TaRhPd (I4mm, tetragonal); r2SCAN; energy above the convex hull: 57 meV atom⁻¹; cohesive energy: 6.32 eV per atom; density of states at the Fermi energy: 0.53 per eV per atom; γ_band: 3.75 mJ/(mol K²); density: 13.89 g/cm³; formation energy with SOC: -0.491 eV per atom
Cu6Sn5 with Fe on 2 of 12 Cu sites; r2SCAN; relative volume of formation: -6.35 %; energy of formation ΔEf: -0.0168 eV/atom; E(compound) − E(competing phases): 0.030 eV/atom
Y8Ge3Te4S (R-3m, rhombohedral); r²SCAN+rVV10; energy above the convex hull: 0.0 meV atom⁻¹; cohesive energy: 5.34 eV per atom; density of states at the Fermi energy: 0.27 per eV per atom; γ_band: 10.1 mJ/(mol K²); density: 5.71 g/cm³; formation energy with SOC: -1.583 eV per atom
B2 cobalt monosilicide (CoSi), -4.5% biaxial strain in (001), no Poisson relaxation; PBEsol+DMFT; γ: 6.558 mJ/(mol K²) [lab value: CoSi (P213): Sommerfeld coefficient 1 mJ/(mol K²) (at a low temperature, from the heat capacity, on a single crystal)]
Hf4Ru3Rh (Pmmm); r2SCAN; energy above the convex hull: 24 meV atom⁻¹; cohesive energy: 7.08 eV per atom; density of states at the Fermi energy: 0.46 per eV per atom; γ_band: 8.56 mJ/(mol K²); density: 13.74 g/cm³; formation energy with SOC: -0.870 eV per atom
B2 SmRh, (110) surface plane, t_film = 4.8 Å; PBEsol+DMFT; γ: 2.742 mJ/(mol K²)
RhIr3 (I4/mmm, tetragonal); r2SCAN; energy above the convex hull: 2 meV atom⁻¹; cohesive energy: 6.72 eV per atom; density of states at the Fermi energy: 0.92 per eV per atom; γ_band: 8.68 mJ/(mol K²); density: 20.06 g/cm³; formation energy with SOC: -0.030 eV per atom
VPd2Cu (I4/mmm, tetragonal); PBEsol+DMFT; γ: 22.836 mJ/(mol K²)
Y2ZrFe9 (R-3m); r2SCAN; energy above the convex hull: 77 meV atom⁻¹; cohesive energy: 4.65 eV per atom; density of states at the Fermi energy: 0.61 per eV per atom; γ_band: 17.4 mJ/(mol K²); density: 7.00 g/cm³
glassy W0.35Ni0.25B0.15P0.25; r2SCAN (remark: a learned potential made the glass); vibrational entropy at 300 K: 3.26 k_B per atom; zero-point energy: 47.8 meV atom⁻¹
orthorhombic MnAl6; r2SCAN; heat capacity at constant volume (50 K): 19.6 J/(mol K); heat capacity at constant volume (100 K): 72.1 J/(mol K); heat capacity at constant volume (200 K): 133.0 J/(mol K); heat capacity at constant volume (298 K): 153.3 J/(mol K); heat capacity at constant volume (600 K): 168.7 J/(mol K); heat capacity at constant volume (1000 K): 172.2 J/(mol K)
KNaPo5 (Cm, monoclinic); r²SCAN+rVV10; energy above the convex hull: 64 meV atom⁻¹; cohesive energy: 2.48 eV per atom; density of states at the Fermi energy: 0.11 per eV per atom; γ_band: 1.82 mJ/(mol K²); density: 6.87 g/cm³; formation energy with SOC: -0.379 eV per atom